DFT results

Within an estimate of Ce³⁺'s light (PBEsol ΔSCF and a learned potential's force constants, scaled to measurement), AlN₃SiSr (space group Cc) is found to have an est. Ce(III) 5d-to-4f transition energy in emission of 2.53 eV.

Cs2BaSrI6 (space group P21/c) was studied in an estimate of Ce³⁺'s light (PBEsol ΔSCF and a learned potential's force constants, scaled to measurement), where its est. Ce(III) 5d-to-4f transition energy in emission equals 3.28 eV.

GdAlO3 perovskite (space group Pnma) was studied in an estimate of Ce³⁺'s light (r2SCAN+U ΔSCF and a learned potential's force constants, scaled to measurement), where its est. Ce(III) 5d-to-4f transition energy in emission equals 3.75 eV.

M-type LuTaO4 (space group C2/c) was studied in an estimate of Ce³⁺'s light (PBEsol ΔSCF and a learned potential's force constants, scaled to measurement), where its est. Ce(III) 5d-to-4f transition energy in emission equals 2.71 eV.